Calculated properties

MACE-MPA-0 (machine-learned potential) predicts that Cd2Sr3O5 (space group Immm) has a modulus of rigidity (Hill average) of 37.20 GPa, a VRH Young's modulus of 96.34 GPa, a polycrystalline Poisson's ratio ν (Hill average) of 0.295, a polycrystalline longitudinal sound velocity of 4.753 km s⁻¹, a S-wave velocity of the polycrystalline material of 2.564 km s⁻¹ and a Debye temperature ΘD from the average sound velocity of 333.6 K.
r²SCAN with spin–orbit coupling predicts that VInMgO4 (space group C2/m) has a magnetocrystalline anisotropy constant of 0.086 MJ/m³.
r²SCAN gives Rh2Sc3Y (space group Pmc21) a Vzz(Y) of -2.01 ×10²¹ V/m² and a (Vxx − Vyy)/Vzz at the Y site of 0.76.
Experiment gives Fe (Im-3m) a volume of 11.84 Å³/atom (diffraction). LDA gives α-iron a volume of 10.4 A^3/atom.
HSE06 with spin–orbit coupling gives n-type carriers in Zn4TeSe2S (space group I-42m) a highest power factor normalised by the relaxation time at 300 K of 1.5 ×10¹⁰ W/(m K² s), a highest power factor normalised by the relaxation time at 600 K of 4.2 ×10¹⁰ W/(m K² s) and a highest power factor normalised by the relaxation time at 900 K of 7.5 ×10¹⁰ W/(m K² s).
r²SCAN gives Tl3Th (space group Pm-3m) an electronic density of states at the Fermi level N(EF) of 0.65 per eV per atom.
HSE06 with spin–orbit coupling gives positive charge carriers (holes) in pyrite-type magnesium ditelluride (space group Pa-3) a Seebeck coefficient S at T = 600 K and doping concentration 1e+18 cm⁻³ of 673 μV K⁻¹, a Seebeck coefficient S at T = 600 K and doping concentration 1e+19 cm⁻³ of 475 μV K⁻¹, a Seebeck coefficient S at T = 600 K and doping concentration 1e+20 cm⁻³ of 278 μV K⁻¹ and a Seebeck coefficient S at T = 600 K and doping concentration 1e+21 cm⁻³ of 93 μV K⁻¹.
r²SCAN+rVV10 predicts that the Pb(100)/RuGe(100) interface (remark: this method failed a lab check: work of separation) has a work of interfacial separation of 1.95 J m⁻².
HSE06 with spin–orbit coupling gives ZnCu2GeSe2S2 (space group Pmn21) an undoped Seebeck coefficient at 900 K of -479 μV K⁻¹.
r²SCAN gives CdCu2Cl4 (space group P-42m) (lattice parameters set to Cu2ZnCl4 values) a lowest optical-branch frequency at the BZ center (negative for an imaginary mode) of 26.84 1/cm.
r²SCAN+SOC predicts that Zn8Ag2Ir (space group Immm) has a DOS near EF (about ±0.4 eV) of 0.245 states/eV per atom.
r²SCAN with spin–orbit coupling gives Rh2CaSi2 (space group I4/mmm) (remark: The undoped crystal's own electrons and holes change the coefficient by 10 μV/K or more up to 10²¹ per cm³ at 300 K, up to 10²¹ at 600 K and up to 10²¹ at 900 K, and the second set's often at heavier doping and lower temperature too. Those values hang on the overlap, and on giving electrons and holes the same relaxation time. HSE06 gives these bands no gap) an intrinsic σ/τ along the a axis at 300 K of 350 ×10¹⁸ per Ω m s, an intrinsic σ/τ along the a axis at 600 K of 350 ×10¹⁸ per Ω m s, an intrinsic σ/τ along the a axis at 900 K of 350 ×10¹⁸ per Ω m s, a relaxation-time-normalized electrical conductivity of the undoped crystal parallel to the c axis at 300 K of 590 ×10¹⁸ per Ω m s, a relaxation-time-normalized electrical conductivity of the undoped crystal parallel to the c axis at 600 K of 590 ×10¹⁸ per Ω m s and a relaxation-time-normalized electrical conductivity of the undoped crystal parallel to the c axis at 900 K of 590 ×10¹⁸ per Ω m s.
r²SCAN predicts that YScAu2Si2 (space group P3m1) (at 12 GPa) has a cell parameter a of 4.203 Å, a unit cell dimension c of 6.824 Å, a calculated density of 9.287 g/cc, a nearest-neighbor distance averaged over all atoms of 2.591 Å, a min. Y–1NN distance of 2.859 Å and a maximum first-shell bond length around yttrium of 3.417 Å.
r²SCAN+rVV10 gives Au4Ba3Sb4 (space group C2/m) (remark: metallic, and in good metals electrons carry most of the heat) a ratio of bulk to shear moduli (K/G) of 2.17, a longitudinal wave velocity of 3.23 km s⁻¹, a shear-wave speed cs of 1.72 km s⁻¹, a mean sound velocity vm of 1.93 km s⁻¹, a θ_Debye of 187 K and a κph,min of 0.39 W m⁻¹ K⁻¹.
r²SCAN predicts that PtCo2Sc (space group P4mm) has a volume of 14.7 A^3/atom.
r²SCAN+rVV10 gives a-La0.51Ta0.49O1.99 (remark: a learned potential made the glass; this method failed its lab check; its conductivities tend to be low) an Allen–Feldman thermal conductivity κAF at T = 600 K of 0.778 W m⁻¹ K⁻¹.
r²SCAN predicts that Au4Mg5Ge (space group P4/mmm) has a Vzz(Ge) of -3.40 ×10²¹ V/m², a (Vxx − Vyy)/Vzz at the Ge site of 0.00, a Ge quadrupolar coupling magnitude of 16.1 MHz and a highest NQR transition frequency for Ge of 2.69 MHz.
HSE06 gives Li5AsO5 (space group C2/m) a computed bandgap of 4.79 eV.
r²SCAN+rVV10 gives the (010) surface of La6AsTe3S2 (space group C2/m) (ending in La2TeS over La2AsTe) an out-of-plane displacement of outer tellurium atoms (positive away from the slab centre) of 0.24 Å, an out-of-plane displacement of outer sulfur atoms (positive away from the slab centre) of -0.10 Å and an out-of-plane displacement of outer lanthanum atoms (positive away from the slab centre) of -0.20 Å.
r²SCAN gives a CoPu3(021) slab (space group Cmcm) (terminated by Pu over PuCo) a mean of the two principal surface stresses (tension positive) of 0.8 N/m.
r²SCAN gives Sc2AuSe (space group R-3m) a shortest Sc–Se bond length of 2.75 Å and a shortest Sc–Au bond length of 2.79 Å.
r²SCAN gives V2NbTlO8 (space group Pnma) a conduction-band effective mass of 3.20 m₀.
r²SCAN predicts that Pt6CoFe2 (space group Fmmm) has a computed bandgap of 0.00 eV.
r²SCAN+U predicts that V15TiO24 (space group P1) has a bulk elastic modulus of 218 GPa.